DFT results

| Formula | Symmetry | Case | measured | Functional | Result |
|---|---|---|---|---|---|
| CdGeN2 | R-3m | - | - | PET-OMAD-S (machine-learned potential) | lowest ω<sub>opt</sub>(Γ) (< 0 if imaginary) 89.07 cm⁻¹; linear CTE α<sub>avg</sub> (300 K) 10.53 ppm/°C; in-plane (⊥ c) coefficient of linear thermal expansion at 300 K 15.40 ppm/°C; linear thermal expansion coefficient parallel to the c axis at 300 K 0.765 ppm/°C; average Grüneisen parameter at 300 K 1.875; isobaric heat capacity at 300 K 82.52 J/(mol K) |
| delta-tungsten mononitride (WN) | - | - | - | PET-OMAD-S (machine-learned potential) | lowest ω<sub>opt</sub>(Γ) (< 0 if imaginary) 464.6 cm⁻¹; linear CTE α<sub>avg</sub> (300 K) 6.267 ppm/°C; in-plane (⊥ c) coefficient of linear thermal expansion at 300 K 10.31 ppm/°C; linear thermal expansion coefficient parallel to the c axis at 300 K -1.812 ppm/°C; average Grüneisen parameter at 300 K 2.009; isobaric heat capacity at 300 K 41.46 J/(mol K) |
| hexagonal lanthanum oxysulfide (La2O2S) | - | - | linear thermal expansion coefficient 6 10⁻⁶/K (hexagonal, single crystal, along c), linear thermal expansion coefficient 3 10⁻⁶/K (hexagonal, single crystal, in the basal plane) | GGA-PBEsol | lowest ω<sub>opt</sub>(Γ) (< 0 if imaginary) 105.8 cm⁻¹; linear CTE α<sub>avg</sub> (300 K) 9.007 ppm/°C; in-plane (⊥ c) coefficient of linear thermal expansion at 300 K 8.507 ppm/°C; linear thermal expansion coefficient parallel to the c axis at 300 K 10.01 ppm/°C; average Grüneisen parameter at 300 K 1.528; isobaric heat capacity at 300 K 111.50 J/(mol K) |
| Al<sub>3</sub>P<sub>2</sub>As | P3m1 | - | - | PET-OMAD-S (machine-learned potential) | lowest ω<sub>opt</sub>(Γ) (< 0 if imaginary) 72.20 cm⁻¹; linear CTE α<sub>avg</sub> (300 K) 3.024 ppm/°C; in-plane (⊥ c) coefficient of linear thermal expansion at 300 K 4.051 ppm/°C; linear thermal expansion coefficient parallel to the c axis at 300 K 0.968 ppm/°C; average Grüneisen parameter at 300 K 0.425; isobaric heat capacity at 300 K 127.50 J/(mol K) |
| PtCu2 | Fd-3m | - | - | PET-OMAD-S (machine-learned potential) | lowest ω<sub>opt</sub>(Γ) (< 0 if imaginary) 58.96 cm⁻¹; linear CTE α<sub>avg</sub> (300 K) 13.93 ppm/°C; average Grüneisen parameter at 300 K 2.678; isobaric heat capacity at 300 K 72.90 J/(mol K); standard entropy at 298.15 K 110.04 J/(mol K) |
| AlB2-type yttrium diboride (YB2) | P6/mmm | - | linear thermal expansion coefficient 9.4 10⁻⁶/K (in the basal plane, 300 to 900 K), linear thermal expansion coefficient 8.5 10⁻⁶/K (along c, 300 to 900 K) | PET-OMAD-S (machine-learned potential) | lowest ω<sub>opt</sub>(Γ) (< 0 if imaginary) 349.3 cm⁻¹; linear CTE α<sub>avg</sub> (300 K) 7.386 ppm/°C; in-plane (⊥ c) coefficient of linear thermal expansion at 300 K 7.932 ppm/°C; linear thermal expansion coefficient parallel to the c axis at 300 K 6.293 ppm/°C; average Grüneisen parameter at 300 K 1.347; isobaric heat capacity at 300 K 54.57 J/(mol K) |
| wurtzite aluminium phosphide (AlP) | P6<sub>3</sub>mc | - | AlP (F-43m): linear thermal expansion coefficient 4.5 10⁻⁶/K (300 K); AlP (zinc blende, F-43m): linear thermal expansion coefficient 4.5 10⁻⁶/K; AlP (zincblende, F-43m): heat capacity 42.2 J/(mol K) | GGA-PBEsol | lowest ω<sub>opt</sub>(Γ) (< 0 if imaginary) 99.10 cm⁻¹; linear CTE α<sub>avg</sub> (300 K) 2.607 ppm/°C; in-plane (⊥ c) coefficient of linear thermal expansion at 300 K 2.724 ppm/°C; linear thermal expansion coefficient parallel to the c axis at 300 K 2.373 ppm/°C; average Grüneisen parameter at 300 K 0.405; isobaric heat capacity at 300 K 41.36 J/(mol K) |
| potassium yttrium telluride (KYTe<sub>2</sub>) | R-3m | - | - | PET-OMAD-S (machine-learned potential) | lowest ω<sub>opt</sub>(Γ) (< 0 if imaginary) 91.54 cm⁻¹; linear CTE α<sub>avg</sub> (300 K) 19.62 ppm/°C; average Grüneisen parameter at 300 K 1.437; isobaric heat capacity at 300 K 99.96 J/(mol K); standard entropy at 298.15 K 177.20 J/(mol K) |
| Al3SbAs2 | I-4m2 | - | - | PET-OMAD-S (machine-learned potential) | lowest ω<sub>opt</sub>(Γ) (< 0 if imaginary) 69.18 cm⁻¹; linear CTE α<sub>avg</sub> (300 K) 3.269 ppm/°C; average Grüneisen parameter at 300 K 0.394; isobaric heat capacity at 300 K 134.64 J/(mol K); standard entropy at 298.15 K 180.24 J/(mol K) |
| tantalum titanium carbide (Ta<sub>2</sub>TiC<sub>3</sub>) | Immm | - | - | GGA-PBEsol | lowest ω<sub>opt</sub>(Γ) (< 0 if imaginary) 144.8 cm⁻¹; linear CTE α<sub>avg</sub> (300 K) 5.236 ppm/°C; average Grüneisen parameter at 300 K 1.770; isobaric heat capacity at 300 K 109.74 J/(mol K); standard entropy at 298.15 K 108.60 J/(mol K) |
| AgMgPdSn intermetallic | F-43m | - | - | PET-OMAD-S (machine-learned potential) | lowest ω<sub>opt</sub>(Γ) (< 0 if imaginary) 81.93 cm⁻¹; linear CTE α<sub>avg</sub> (300 K) 21.62 ppm/°C; average Grüneisen parameter at 300 K 2.772; isobaric heat capacity at 300 K 101.20 J/(mol K); standard entropy at 298.15 K 167.92 J/(mol K) |
| ordered In<sub>0.5</sub>Al<sub>0.5</sub>P | P-4m2 | - | - | PET-OMAD-S (machine-learned potential) | lowest ω<sub>opt</sub>(Γ) (< 0 if imaginary) 88.70 cm⁻¹; linear CTE α<sub>avg</sub> (300 K) 3.232 ppm/°C; average Grüneisen parameter at 300 K 0.449; isobaric heat capacity at 300 K 43.58 J/(mol K); standard entropy at 298.15 K 54.70 J/(mol K) |
| M'-yttrium tantalate (YTaO4) | - | - | standard entropy 115.6 J/(mol K) (M' monoclinic, powder, 298 K, cryogenic heat capacity measurements); YTaO4 (C2/c): linear thermal expansion coefficient 10 10⁻⁶/K (polycrystal, 298 to 1673 K, push-rod dilatometry) | PET-OMAD-S (machine-learned potential) | lowest ω<sub>opt</sub>(Γ) (< 0 if imaginary) 119.2 cm⁻¹; linear CTE α<sub>avg</sub> (300 K) 8.137 ppm/°C; average Grüneisen parameter at 300 K 1.331; isobaric heat capacity at 300 K 115.68 J/(mol K); standard entropy at 298.15 K 115.74 J/(mol K) |
| PdTe2 | P-3m1 | at 2 GPa | PdTe2 (Cd(OH)2 (C6) type, P-3m1) at ambient pressure: linear thermal expansion coefficient 12 10⁻⁶/K (along a, 293 to 847 K, high-temperature X-ray diffraction); PdTe2 (CdI2 type, P-3m1) at ambient pressure: standard entropy 30.25 cal/(mol K) (298.15 K, heat capacity calorimetry); PdTe2 (P-3m1) at ambient pressure: heat capacity 18.31 cal/(mol K) (298 K) | PET-OMAD-S (machine-learned potential) | lowest ω<sub>opt</sub>(Γ) (< 0 if imaginary) 76.87 cm⁻¹; linear CTE α<sub>avg</sub> (300 K) 11.12 ppm/°C; average Grüneisen parameter at 300 K 1.648; isobaric heat capacity at 300 K 73.68 J/(mol K); standard entropy at 298.15 K 122.28 J/(mol K) |
| HfS2 | P21/c | - | - | GGA-PBEsol | lowest ω<sub>opt</sub>(Γ) (< 0 if imaginary) 74.19 cm⁻¹; linear CTE α<sub>avg</sub> (300 K) 6.369 ppm/°C; average Grüneisen parameter at 300 K 0.666; isobaric heat capacity at 300 K 67.86 J/(mol K); standard entropy at 298.15 K 87.18 J/(mol K) |
| cubic ruthenium ditelluride (RuTe2) | - | - | heat capacity 72.42 J/(mol K) (powder, 298.15 K, adiabatic calorimetry), standard entropy 94.95 J/(mol K) (powder, 298.15 K, adiabatic calorimetry) | GGA-PBEsol | lowest ω<sub>opt</sub>(Γ) (< 0 if imaginary) 100.9 cm⁻¹; linear CTE α<sub>avg</sub> (300 K) 6.989 ppm/°C; average Grüneisen parameter at 300 K 1.521; isobaric heat capacity at 300 K 71.25 J/(mol K); standard entropy at 298.15 K 96.48 J/(mol K) |
| B20 cobalt monosilicide (CoSi) | P2<sub>1</sub>3 | - | linear thermal expansion coefficient 10.6 10⁻⁶/K (300 to 1073 K), heat capacity 10.6 cal/(mol K) (293 K), standard entropy 10.3 cal/(mol K) (single crystal, 298 K) | PET-OMAD-S (machine-learned potential) | lowest ω<sub>opt</sub>(Γ) (< 0 if imaginary) 183.9 cm⁻¹; linear CTE α<sub>avg</sub> (300 K) 8.800 ppm/°C; average Grüneisen parameter at 300 K 1.788; isobaric heat capacity at 300 K 43.00 J/(mol K); standard entropy at 298.15 K 41.18 J/(mol K) |
| CaF2-type platinum dialuminide (PtAl2) | - | - | - | PET-OMAD-S (machine-learned potential) | lowest ω<sub>opt</sub>(Γ) (< 0 if imaginary) 239.5 cm⁻¹; linear CTE α<sub>avg</sub> (300 K) 7.952 ppm/°C; average Grüneisen parameter at 300 K 1.442; isobaric heat capacity at 300 K 68.64 J/(mol K); standard entropy at 298.15 K 86.52 J/(mol K) |
| half-Heusler hafnium nickel tin (HfNiSn) | - | - | - | GGA-PBEsol | lowest ω<sub>opt</sub>(Γ) (< 0 if imaginary) 173.1 cm⁻¹; linear CTE α<sub>avg</sub> (300 K) 7.871 ppm/°C; average Grüneisen parameter at 300 K 1.559; isobaric heat capacity at 300 K 71.46 J/(mol K); standard entropy at 298.15 K 99.27 J/(mol K) |
| LiIrIn<sub>2</sub> intermetallic | Fm-3m | - | - | PET-OMAD-S (machine-learned potential) | lowest ω<sub>opt</sub>(Γ) (< 0 if imaginary) 125.3 cm⁻¹; linear CTE α<sub>avg</sub> (300 K) 13.82 ppm/°C; average Grüneisen parameter at 300 K 1.966; isobaric heat capacity at 300 K 95.72 J/(mol K); standard entropy at 298.15 K 145.24 J/(mol K) |
| potassium niobium sulfide (KNbS<sub>2</sub>) | P6<sub>3</sub>/mmc | - | - | PET-OMAD-S (machine-learned potential) | lowest ω<sub>opt</sub>(Γ) (< 0 if imaginary) 51.69 cm⁻¹; linear CTE α<sub>avg</sub> (300 K) 11.08 ppm/°C; in-plane (⊥ c) coefficient of linear thermal expansion at 300 K 14.59 ppm/°C; linear thermal expansion coefficient parallel to the c axis at 300 K 4.048 ppm/°C; average Grüneisen parameter at 300 K 1.326; isobaric heat capacity at 300 K 90.60 J/(mol K) |
| CaRu2P2 | I4/mmm | - | - | GGA-PBEsol | lowest ω<sub>opt</sub>(Γ) (< 0 if imaginary) 165.0 cm⁻¹; linear CTE α<sub>avg</sub> (300 K) 10.97 ppm/°C; average Grüneisen parameter at 300 K 1.601; isobaric heat capacity at 300 K 112.40 J/(mol K); standard entropy at 298.15 K 124.85 J/(mol K) |
| HfNi2Si2 | I4/mmm | - | - | PET-OMAD-S (machine-learned potential) | lowest ω<sub>opt</sub>(Γ) (< 0 if imaginary) 141.9 cm⁻¹; linear CTE α<sub>avg</sub> (300 K) 12.38 ppm/°C; average Grüneisen parameter at 300 K 2.382; isobaric heat capacity at 300 K 111.80 J/(mol K); standard entropy at 298.15 K 133.75 J/(mol K) |
| CdZnSe2 | P3m1 | - | - | PET-OMAD-S (machine-learned potential) | lowest ω<sub>opt</sub>(Γ) (< 0 if imaginary) 41.24 cm⁻¹; linear CTE α<sub>avg</sub> (300 K) 6.879 ppm/°C; in-plane (⊥ c) coefficient of linear thermal expansion at 300 K 11.00 ppm/°C; linear thermal expansion coefficient parallel to the c axis at 300 K -1.361 ppm/°C; average Grüneisen parameter at 300 K 0.718; isobaric heat capacity at 300 K 96.08 J/(mol K) |